Computed values

r2SCAN0 gives Ba2ZnF6 [I4/mmm, #139] a magnetic moment per atom of 0.0 Bohr magnetons per atom.

GW (G₀W₀@PBEsol) predicts that ordered In0.5Ga0.5N [R3m, #160] has a theoretical E_gap of 0.9 eV. As measured, In0.5Ga0.5N (alloy, wurtzite, P63mc) has a band gap of 1.75 eV (film, 295 K, optical absorption).

r2SCAN+D4 predicts that XeO3 [Pnma] has a volume of 18 A^3/atom.

r²SCAN gives SrPd2Pt6Te [P6/mmm] a calculated density of 14.67 g/cm^3, an atomisation energy per atom of 4.87 eV per atom and a D(E_F) of 1.006 per eV per atom.

r²SCAN predicts that Ba13Ir2Cd4 [Immm, #71] has a calculated density of 4.65 g/cm^3, an atomisation energy per atom of 2.52 eV per atom and a D(E_F) of 0.78 per eV per atom.

r²SCAN predicts that Ni2ZnAl [Fm-3m, #225] has a r2SCAN square-wire resistivity ρ (w = 8 nm, T = 300 K) of 15.7 uOhm cm.

GFN1-xTB (tight binding) predicts that TaNbW2S8 [Pmm2, #25] has a lowest zone-centre optic mode frequency (negative when imaginary) of 10.01 cm^-1.

r²SCAN gives NaCo2As2 [I4/mmm, #139] a compression modulus of 54 GPa.

r2SCAN+rVV10 gives 2H-tin(IV) sulfide an E_exfol of 15.9 meV/Å².

r2SCANh predicts that Ba2HfS4 [I4/mmm] has a formation energy of -2.3 eV per atom.

r²SCAN gives TlSbSiO6 [P-31c, #163] a formation energy of -1.8 eV per atom.

GGA-PBEsol predicts that CaCu5-type ThFe5 has a phonon-limited resistivity along the most conductive direction at room temperature of 25.77 uOhm cm, an average transport spin polarization P (phonon scattering only) of 2 %, an absolute value of the average spin polarisation of the phonon-limited current of 2 % and a largest phonon-limited transport spin polarisation along any direction of 5 %.

r²SCAN gives Mg2Pd5Hg2Zn [P4/mmm] a volume of 16 A^3/atom.

r2SCAN+rVV10 gives ordered Li3Ge0.5Si0.5 [P21/m, #11] a spin polarization of the current (negative for minority spin) of 0.0 %, an rms Fermi velocity of 5.73 10⁵ m/s, a smallest principal plasma frequency of 1.49 eV, a resistivity–MFP product of 39.5 10⁻¹⁶ Ω m², a ρλ along the best axis of 19.4 10⁻¹⁶ Ω m² and a ρλ along the worst axis of 98.7 10⁻¹⁶ Ω m².

GGA-PBEsol gives Cr substituting for Cd in CdO [Fm-3m] (12.5% Cr) a lattice parameter along the a axis of 4.649 Å, an average distance from the impurity site to the 6 nearest atoms of 2.081 Å and a ΔV/V (per-atom volumes) of -2.361 %.

r²SCAN gives SiO2: α-quartz with 1 Al, 1 C and 3 H added, and 2 Si removed, in charge state −1, structure c3168b a ΔE vs. initial structure of -0.43 eV.

MACE-MPA-0+D3(BJ) (machine-learned potential) gives a two-dimensional (2D) nanosheet of lead diiodide (two layers, parallel, I over I) a binding energy per unit area between the two layers of 0.116 J m-2.

r2SCAN, static, by perturbation theory predicts that Na4MoO5 [I4, #79] has a powder-averaged static SHG coefficient of 1.01 pm/V and a maximum co-polarised NLO coefficient d in the static limit of 2.38 pm/V.

r²SCAN gives MgRh2Tl [I4/mmm] a volume of 16 A^3/atom.

r²SCAN predicts that AgZnPO4 [P21/c] has a formation energy of -1.8 eV per atom.

r²SCAN gives a neutral carbon monovacancy (next to 6 Hf) in Hf2TiC3 [P-3m1, #164] (24-atom cell) a mean outward relaxation of the nearest neighbours around the defect of 0.065 Å and a maximum host-atom displacement of 0.067 Å.

WC gives AlBN2 [P3m1, #156] an electron effective mass of 0.49 m_0.

HSE predicts that Al2BAs3 [I-4m2, #119] (-1.5% biaxial strain in the (110) plane, other dimensions held) has a theoretical E_gap of 1.4 eV.

AM05 predicts that ScAgSe2 [P-3m1, #164] (+0.75% biaxial strain in the (0001) plane) has a volume of 21 A^3/atom.